Calculated properties

According to HSE06, Mn3Fe2V(PO4)6 (P1) has a sizes of the largest moments within atomic spheres (Fe) of 3.48 μB, a sizes of the largest moments within atomic spheres (Mn) of 3.31 μB and a sizes of the largest moments within atomic spheres (V) of 0.80 μB. At the HSE06 level, trigonal Ir2 O6 Sc1 (P-31m) shows a sizes of the largest moments within atomic spheres (Ir) of 0.69 μB and a sizes of the largest moments within atomic spheres (O) of 0.16 μB. According to HSE06, rhombohedral Fe3 O24 P6 Ti1 (R3) has a sizes of the largest moments within atomic spheres (Fe) of 4.09 μB and a sizes of the largest moments within atomic spheres (O) of 0.38 μB. At the HSE06 level, monoclinic Cl6 Co1 Rb1 Ru1 (C2) shows a sizes of the largest moments within atomic spheres (Co) of 2.68 μB and a sizes of the largest moments within atomic spheres (Ru) of 0.75 μB. At the HSE06 level, rhombohedral Eu1 F6 V1 (R-3) shows a sizes of the largest moments within atomic spheres (Eu) of 5.91 μB and a sizes of the largest moments within atomic spheres (V) of 1.51 μB. At the HSE06 level, monoclinic Cl4 Li1 Ti1 (P2/m) shows a sizes of the largest moments within atomic spheres (Ti) of 0.80 μB. At the HSE06 level, rhombohedral O12 P3 Ti2 V1 (R-3c) shows a sizes of the largest moments within atomic spheres (V) of 2.33 μB and a sizes of the largest moments within atomic spheres (Ti) of 0.35 μB. At the HSE06 level, triclinic Mn1 O4 P1 (P-1) shows a sizes of the largest moments within atomic spheres (Mn) of 3.27 μB. According to HSE06, orthorhombic Mo1 O7 Sc3 (C2221) has a sizes of the largest moments within atomic spheres (Mo) of 0.49 μB. According to HSE06, clinopyroxene CaMnGe2O6 has a sizes of the largest moments within atomic spheres (Mn) of 4.22 μB. When it is measured, the ordered moment is 4.17 μB (for Mn, 2 K, neutron powder diffraction). According to HSE06, tetragonal Ca1 Fe1 La1 O4 (I4mm) has a sizes of the largest moments within atomic spheres (Fe) of 3.89 μB and a sizes of the largest moments within atomic spheres (O) of 0.12 μB. According to HSE06, tetragonal I5 Mn1 Rb2 (I4mm) has a sizes of the largest moments within atomic spheres (Mn) of 4.27 μB. According to HSE06, rhombohedral Ce1 P2 Y1 (R-3m) has a sizes of the largest moments within atomic spheres (Ce) of 0.98 μB. According to HSE06, Ni2ScAsO6 (R3) has a sizes of the largest moments within atomic spheres (Ni) of 1.70 μB. According to HSE06, FeMoF5 (C2/c) has a sizes of the largest moments within atomic spheres (Fe) of 3.38 μB and a sizes of the largest moments within atomic spheres (Mo) of 1.73 μB. At the HSE06 level, orthorhombic Cu1 F7 P1 (Imma) shows a sizes of the largest moments within atomic spheres (Cu) of 0.82 μB. According to HSE06, triclinic Ag1 F6 Ge1 (P-1) has a sizes of the largest moments within atomic spheres (Ag) of 0.67 μB. According to HSE06, triclinic Ag2 Br8 Cs1 Mo1 (P-1) has a sizes of the largest moments within atomic spheres (Mo) of 2.17 μB, a sizes of the largest moments within atomic spheres (Ag) of 0.32 μB and a sizes of the largest moments within atomic spheres (Br) of 0.13 μB. According to HSE06, RaLa2Cr2TiO9 (Cmmm) has a sizes of the largest moments within atomic spheres (Cr) of 2.38 μB. At the HSE06 level, monoclinic Hf1 Na2 Ni1 O4 (P2/m) shows a sizes of the largest moments within atomic spheres (Ni) of 1.71 μB. According to HSE06, trigonal Cs1 F6 Hg1 Na1 (P312) has a sizes of the largest moments within atomic spheres (Hg) of 0.60 μB and a sizes of the largest moments within atomic spheres (F) of 0.24 μB. According to HSE06, C22H20CuN4O6 (P-1) has a sizes of the largest moments within atomic spheres (Cu) of 0.71 μB. According to HSE06, tetragonal Ir4 K1 O8 (I4/m) has a sizes of the largest moments within atomic spheres (Ir) of 0.35 μB and a sizes of the largest moments within atomic spheres (O) of 0.23 μB. At the HSE06 level, cubic Ag1 Cu3 F12 Li4 (Im-3) shows a sizes of the largest moments within atomic spheres (Cu) of 0.67 μB and a sizes of the largest moments within atomic spheres (Ag) of 0.18 μB.